Simulation summary

When zinc-blende GaSb [F-43m] (-2% biaxial strain in the (001) plane) is calculated with DFT (PBEsol), the lowest zone-center optical phonon frequency (negative if imaginary) is 225.9 1/cm. We ran DFT (PBEsol) on BiAl3O6 [Cm, #8] and found that its m<sub>e</sub>* is 1.19 m₀. When orthorhombic caesium tetraiodocadmate [Cmc2<sub>1</sub>, orthorhombic] is calculated with r2SCAN+rVV10, the cell volume per atom is 52.3 A^3/atom. Experiment gives Cs2CdI4 (P21/m) a volume of 48.51 Å³/atom (diffraction). We ran HSE06 hybrid DFT on Pr6O6S5 [Amm2] and found that its formation enthalpy is -2.80 eV/atom. When hexagonal Li<sub>4</sub>Be<sub>2</sub>AlGe [P-6m2, hexagonal] is calculated with r2SCAN meta-GGA, the cell volume per atom is 15.2 A^3/atom. We ran PBE0 on trigonal ZrSiC<sub>2</sub> [P3m1, trigonal] and found that its calculated bandgap is 2.17 eV. When orthorhombic TlAuS [Pmma, orthorhombic] is calculated with r2SCAN+rVV10, the incompressibility is 33 GPa. We ran r2SCAN meta-GGA on cubic TiTc<sub>2</sub>Sb [Fm-3m, cubic] and found that its formation enthalpy is -0.41 eV/atom. We ran PBEsol+U+V on tetragonal Cr(SO<sub>4</sub>)F [I-4, tetragonal] (element: Cr) and found that its mean Hubbard parameter U from linear-response calculations is 6.92 eV, its linear-response inter-site V averaged over the ligands is 1.51 eV and its d-orbital contribution to the valence band maximum from PBEsol+U+V is 5 %. We ran DFT (PBE) on zinc-blende GaAs [F-43m] (+2.25% shear strain between [110] and [001]) (remark: doubtful: the gap is so narrow that the bands may be inverted) and found that its m<sub>e</sub>* is 0.02 m₀. Experiment gives unstrained GaAs (F-43m) an electron mass of 0.068 m_e (Γ valley). When marcasite-type ruthenium diphosphide [Pnnm, orthorhombic] is calculated with DFT-LDA, the m<sub>e</sub>* is 0.66 m₀. When hexagonal RbSrCO<sub>3</sub>F(11-20) surface [P-6m2, hexagonal] (film thickness 13.2 Å) is calculated with r2SCAN meta-GGA, the surface energy is 0.51 J m⁻². We ran r2SCAN meta-GGA on orthorhombic BaCoN [Cmcm, orthorhombic] and found that its calculated direct band gap is 0.20 eV. We ran r2SCAN+rVV10 on monoclinic CsAlSbI<sub>7</sub> [Cm, monoclinic] and found that its formation enthalpy is -0.82 eV/atom. When cubic potassium metatantalate ((001)-plane biaxial strain: -1.2%) is calculated with CHGNet 0.3.0 (machine-learned potential), the strain-induced change in total energy is 5.459 meV per atom and the average in-plane stress (σ<sub>xx</sub> + σ<sub>yy</sub>)/2 (tensile > 0) is -5.630 GPa. When InCl3 [P63/mmc] is calculated with the Bethe-Salpeter equation (on r2SCAN's bands), the E<sub>b</sub>^BSE (lowest singlet exciton) is 1.678 eV, the first bright exciton energy above S<sub>1</sub> is 987 meV, the first bright exciton's total oscillator strength is 0.53 per nm³, the first bright exciton's oscillator strength in its most strongly absorbed polarisation is 0.8 per nm³ and the exciton singlet–triplet splitting is 145.5 meV. We ran r2SCAN+U on triclinic Mn<sub>3</sub>O<sub>2</sub>(PO<sub>4</sub>)<sub>2</sub> [P-1, triclinic] and found that its calculated direct band gap is 0.91 eV. We ran r2SCAN+rVV10 on orthorhombic HfTi<sub>2</sub>N<sub>3</sub>Cl<sub>3</sub> [Aea2, orthorhombic] (spin-unpolarized) and found that its incompressibility is 44 GPa. We ran rSCAN on Ti2Si3C5 [R3m] (+2.4% biaxial strain in the (0001) plane, other dimensions held) and found that its calculated minimum direct energy gap is 1.396 eV. When tetragonal KCoO<sub>2</sub> [I-42d, tetragonal] is calculated with r2SCAN+rVV10, the cell volume per atom is 14.3 A^3/atom. Measurements on KCoO2 (P4/nmm) find a volume of 14.36 Å³/atom (diffraction). When rhombohedral RuIr [R-3m, rhombohedral] (lattice parameters set to RuNi values) is calculated with rSCAN, the electronic DOS in a window of about ±0.2 eV centered on the Fermi energy is 0.728 states/eV per atom and the average Fermi velocity is 8.551 10⁵ m/s. When hexagonal LaCuGe [P6<sub>3</sub>/mmc, hexagonal] is calculated with r2SCAN meta-GGA, the density is 6.91 g cm⁻³, the decomposition energy (negative if stable) is -58 meV per atom, the cohesive energy E<sub>c</sub> is 4.65 eV/atom and the electronic DOS g(E<sub>F</sub>) is 0.19 per eV per atom. We ran r2SCAN meta-GGA on hexagonal Th<sub>3</sub>RuBe<sub>2</sub>Al<sub>3</sub> [P-62m, hexagonal] and found that its magnetic moment is 0.00 Bohr magnetons per atom. When tetragonal Y<sub>2</sub>InH<sub>2</sub> [I4/mmm, tetragonal] is calculated with phonons alone in r2SCAN, at 300 K, the electronic mean free path ℓ at T = 300 K calculated with r²SCAN is 9.5 nm.